Calculated properties

Within DFT-r2SCAN, NbMoH4 in P4/mmm is found to have an atomic volume of 7 A^3/atom.
Within DFT-r2SCAN, Ti2V2AlC2N in P63/mmc, #194 is found to have an atomic volume of 11 A^3/atom.
Within DFT-PBEsol, LaCuAsP in P4/nmm, #129 is found to have an atomic volume of 19 A^3/atom.
Within DFT-r2SCAN, DyRh2Sn in Fm-3m, #225 is found to have an atomic volume of 18 A^3/atom.
In the lab, unstrained TiO2 (I41/amd) shows a volume of 11.36 Å³/atom (diffraction). Within Buckingham (force field), anatase TiO2 in I41/amd, #141 ((110) biaxial strain, ε = +4.5%) is found to have an atomic volume of 12 A^3/atom.
YRh3C in Pm-3m, #221 was studied in DFT-r2SCAN, where its atomic volume equals 14 A^3/atom.
Within r2SCAN+rVV10, ScRhSi in Pnma, #62 is found to have an atomic volume of 16 A^3/atom.
Within r2SCAN+rVV10, Pb3Al2O5Cl2 in I213, #199 is found to have an atomic volume of 18 A^3/atom.